Computed values

compound & symmetry & case & functional & remark & result & experiment \\
\hline
tetragonal CuZn2AlS4 & I-42m, #121 & - & an optimally tuned hybrid (PBE-based) & - & tuned SR EXX fraction 27.9 %; quadratic spread of the Wannier function used to tune the functional 0.65 Å² & - \\
hexagonal RbY2InS4 & P-6m2, #187 & - & r2SCAN+rVV10 & - & V/N 26.1 Å³/atom & - \\
AlInAs2 (001) [zincblende (100)]/cubic CuI (100) heterojunction, fit 2 & - & - & r2SCAN+rVV10 with HSE06 band edges & not checked against measurements & hole barrier from AlInAs2 into CuI 0.51 eV; electron barrier from CuI into AlInAs2 -0.64 eV & - \\
triclinic C8H12F6N3P & P-1, #2 & - & r2SCAN+rVV10 & - & hull distance 169 meV per atom; E_coh per atom 4.53 eV atom⁻¹; ρ 1.76 g/cm^3 & - \\
C14H8S4 & Cc & - & r2SCAN+rVV10 & - & calculated minimum direct band gap 2.06 eV & - \\
ScTa4B6 & Cmmm & - & r2SCAN & - & elastic tensor component C44 246 GPa; elastic tensor component C55 275 GPa; elastic tensor component C66 216 GPa & - \\
C16H11MnN4O3 & P-1 & - & HSE06 & - & calculated minimum direct band gap 3.50 eV; calculated band gap with SOC 3.45 eV & - \\
rhombohedral ordered Hf0.25Zr0.75N & R-3m, #166 & - & r2SCAN & - & Im ε_inter at ħω = 3 eV 0.65; Im ε_inter at ħω = 5 eV 3.3 & - \\
monoclinic Lu2NiMnO6 & P2_1/c, #14 & - & r2SCAN+U & - & magnetisation μ_0M 0.55 T & saturation moment per atom 0.52 μB (2.5 K, magnetometry) \\
NbP (001) grown on GeS (001) & - & - & r2SCAN+rVV10 & - & minimum interfacial distance 2.36 angstrom & - \\
orthorhombic SrPd5Sb3 & Cmcm, #63 & - & r2SCAN & - & PDOS(E_F) of strontium 4d orbitals per eV per atom of Sr 0.33; PDOS(E_F) of palladium 4d orbitals per eV per atom of Pd 0.28; PDOS(E_F) of antimony 5s orbitals per eV per atom of Sb 0.041; PDOS(E_F) of antimony 5p orbitals per eV per atom of Sb 0.48 & - \\
monoclinic Ca8NiIn2 & C2/m, #12 & - & r2SCAN & - & Ni 3d PDOS per atom integrated over occupied states 9.1; normalized first moment of the occupied Ni 3d projected density of states about E_F -1.46 eV; In 5s PDOS per atom integrated over occupied states 1.7; normalized first moment of the occupied In 5s projected density of states about E_F -5.18 eV; In 5p PDOS per atom integrated over occupied states 3.9; normalized first moment of the occupied In 5p projected density of states about E_F -1.12 eV & - \\
tetragonal La2InTe & P4/mmm, #123 & (001) slab & r2SCAN & - & E_surf 0.55 J m⁻² & - \\
rhombohedral BaMg2(AsO4)2 & R-3, #148 & - & r2SCAN & - & one-dimensional r.m.s. amplitude of vibration of barium atoms at 0 K 0.042 angstrom; one-dimensional r.m.s. amplitude of vibration of magnesium atoms at 0 K 0.050 angstrom; one-dimensional r.m.s. amplitude of vibration of arsenic atoms at 0 K 0.034 angstrom; one-dimensional r.m.s. amplitude of vibration of oxygen atoms at 0 K 0.057 angstrom & - \\
rhombohedral ordered PbSe0.5S0.5 & R-3m, #166 & temperature: 900, bands: hse06, carriers: holes, doping: 19 & phonons at Γ and the response to a field (r2SCAN+rVV10) & - & ε_static as supplied to AMSET 206.3; effective POP energy 23 meV & - \\
triclinic LiRu2(P2O7)2 & P-1, #2 & - & r2SCAN & - & PDOS(E_F) of ruthenium 4d orbitals per eV per atom of Ru 1.31; PDOS(E_F) of phosphorus 3p orbitals per eV per atom of P 0.014; PDOS(E_F) of oxygen 2p orbitals per eV per atom of O 0.052 & - \\